First-principles data

r²SCAN run on LiMnS2 (C2/m) finished: largest atomic moment = 3.59 μB, magnetisation = 0.00 T, lead of parallel spins over the best other order = -69 meV per magnetic atom
r²SCAN run on NiFeVO5 (C2/c) finished: largest atomic moment = 3.80 μB, magnetisation = 0.00 T, lead of parallel spins over the best other order = -121.7 meV per magnetic atom
r²SCAN run on Mg3Zr (Pm-3m) finished: largest atomic moment = 0.91 μB, magnetisation = 0.00 T, size of the spin polarisation at Fermi level = 0.0 %, lead of parallel spins over the best other order = -70 meV per magnetic atom
r²SCAN run on UAu2In (Fm-3m) finished: largest atomic moment = 2.48 μB, magnetisation = 0.00 T, size of the spin polarisation at Fermi level = 0.0 %, lead of parallel spins over the best other order = -60 meV per magnetic atom
r²SCAN run on LaCd2 (P6/mmm) (remark: the magnetic order is undecided) finished: largest atomic moment = 0.12 μB, magnetisation = 0.00 T, size of the spin polarisation at Fermi level = 0.0 %, lead of parallel spins over the best other order = -3 meV per magnetic atom
r²SCAN+U+rVV10 run on CsMoCl4 (C2/m) finished: largest atomic moment = 2.02 μB, magnetisation = 0.00 T, lead of parallel spins over the best other order = -20 meV per magnetic atom
PBE+U run on Mn3Br5 (Pm) (remark: the magnetic order is undecided) finished: largest atomic moment = 4.62 μB, magnetisation = 0.24 T, lead of parallel spins over the best other order = -79 meV per magnetic atom
r²SCAN run on C15 LuFe2 (Fd-3m) finished: largest atomic moment = 2.51 μB, magnetisation = 0.92 T, size of the spin polarisation at Fermi level = 74 %, lead of parallel spins over the best other order = 82 meV per magnetic atom [experiment: ordered moment 1.67 μB (for Fe, polarized neutron scattering), saturation moment per atom 0.99 μB (C15)]
r²SCAN+U run on dicalcium manganate (Ca2MnO4) (Cmce) finished: largest atomic moment = 2.49 μB, magnetisation = 0.00 T, lead of parallel spins over the best other order = -34 meV per magnetic atom [experiment: Ca2MnO4 (K2NiF4 type): ordered moment 2 μB (for Mn, neutron diffraction)]
PBE run on CdCrF6 (R-3) finished: largest atomic moment = 1.59 μB, magnetisation = 0.20 T, lead of parallel spins over the best other order = 2 meV per magnetic atom
r²SCAN run on GdPd6Bi (P4/mmm) finished: largest atomic moment = 7.02 μB, magnetisation = 0.00 T, size of the spin polarisation at Fermi level = 0.0 %, lead of parallel spins over the best other order = -2 meV per magnetic atom
r²SCAN run on BaRu2O6 (Fm-3m) finished: largest atomic moment = 1.19 μB, magnetisation = 0.00 T, lead of parallel spins over the best other order = -195.1 meV per magnetic atom
PBEsol run on TbMn2Si2 (I4/mmm) (remark: 4f moments left out) finished: largest atomic moment = 1.80 μB, magnetisation = 0.00 T, size of the spin polarisation at Fermi level = 0.0 %, lead of parallel spins over the best other order = -9 meV per magnetic atom [experiment: ordered moment 9 μB (for Tb), saturation moment per atom 1.12 μB (ThCr2Si2 type, powder, 4.2 K, at 20 kOe, Faraday method)]
r²SCAN+U run on Li2Co2(SO4)3 (P1) finished: largest atomic moment = 2.55 μB, magnetisation = 0.00 T, lead of parallel spins over the best other order = -1 meV per magnetic atom
PBE run on EuMgS2 (R-3m) finished: largest atomic moment = 6.75 μB, magnetisation = 0.94 T, size of the spin polarisation at Fermi level = 100 %, lead of parallel spins over the best other order = 4 meV per magnetic atom
r²SCAN run on Sr2Ni3Te2O12 (R3) (remark: the magnetic order is undecided) finished: largest atomic moment = 1.61 μB, magnetisation = 0.00 T, size of the spin polarisation at Fermi level = 0.0 %, lead of parallel spins over the best other order = -1 meV per magnetic atom
r²SCAN run on Na2CoMnO4 (P2/m) finished: largest atomic moment = 2.62 μB, magnetisation = 0.00 T, lead of parallel spins over the best other order = -65 meV per magnetic atom
r²SCAN+U run on cubic manganic oxide finished: largest atomic moment = 3.49 μB, magnetisation = 1.76 T, size of the spin polarisation at Fermi level = 100 %, lead of parallel spins over the best other order = 13 meV per magnetic atom [experiment: Mn2O3 (Pbca): ordered moment 3.1 μB (for Mn, 2 K, neutron powder diffraction)]
r²SCAN run on rhombohedral lanthanum iron oxide (R-3c) finished: largest atomic moment = 3.79 μB, magnetisation = 0.00 T, lead of parallel spins over the best other order = -326 meV per magnetic atom [experiment: LaFeO3 (Pnma): ordered moment 4.6 μB (for Fe), saturation magnetisation 0.008294 T (weak ferromagnetism of canted antiferromagnet)]
r²SCAN+rVV10 run on Gd(OH)2Cl (P4mm) finished: largest atomic moment = 6.83 μB, magnetisation = 0.00 T, lead of parallel spins over the best other order = -2 meV per magnetic atom
r²SCAN run on Tl3Fe3O3(BO3)2 (P321) (remark: the magnetic order is undecided) finished: largest atomic moment = 3.69 μB, magnetisation = 0.00 T, lead of parallel spins over the best other order = -244 meV per magnetic atom
r²SCAN run on Co3V3O8 (R-3m) finished: largest atomic moment = 2.36 μB, magnetisation = 0.00 T, lead of parallel spins over the best other order = -93 meV per magnetic atom
r²SCAN run on Ac2NiCoO6 (P4/mmm) finished: largest atomic moment = 1.60 μB, magnetisation = 0.28 T, size of the spin polarisation at Fermi level = 13 %, lead of parallel spins over the best other order = 30 meV per magnetic atom
r²SCAN+U run on lanthanum cobalt manganese oxide (La2CoMnO6) (P21/c) finished: largest atomic moment = 2.68 μB
r²SCAN run on NaOsO3 (R-3c) finished: largest atomic moment = 1.02 μB, magnetisation = 0.00 T, lead of parallel spins over the best other order = -214 meV per magnetic atom [experiment: NaOsO3 (perovskite, Pnma): ordered moment 1 μB (for Os)]
r²SCAN+U run on ZnMn6O7 (R-3) finished: largest atomic moment = 4.24 μB, magnetisation = 0.00 T, lead of parallel spins over the best other order = -64.4 meV per magnetic atom
r²SCAN+rVV10 run on LiMnGeF7 (P2) (remark: the magnetic order is undecided) finished: largest atomic moment = 4.19 μB, magnetisation = 0.00 T, lead of parallel spins over the best other order = -11 meV per magnetic atom
r²SCAN+U run on CdFeO3 (Pnma) finished: largest atomic moment = 3.75 μB, magnetisation = 0.88 T, size of the spin polarisation at Fermi level = 100 %, lead of parallel spins over the best other order = 14 meV per magnetic atom
PBE run on GdRu3B2 (P6/mmm) finished: largest atomic moment = 6.97 μB, magnetisation = 0.99 T, size of the spin polarisation at Fermi level = 1 %, lead of parallel spins over the best other order = 7 meV per magnetic atom
r²SCAN+rVV10 run on MnCrTe2 (P-3m1) finished: largest atomic moment = 4.32 μB, magnetisation = 0.00 T, size of the spin polarisation at Fermi level = 0.0 %, lead of parallel spins over the best other order = -29 meV per magnetic atom
r²SCAN run on K2NiSb2 (Cmmm) finished: largest atomic moment = 0.33 μB, magnetisation = 0.00 T, size of the spin polarisation at Fermi level = 0.0 %, lead of parallel spins over the best other order = -9 meV per magnetic atom
r²SCAN run on Ni2VSi (I4/mmm) finished: largest atomic moment = 1.05 μB, magnetisation = 0.00 T, size of the spin polarisation at Fermi level = 0.0 %, lead of parallel spins over the best other order = -26 meV per magnetic atom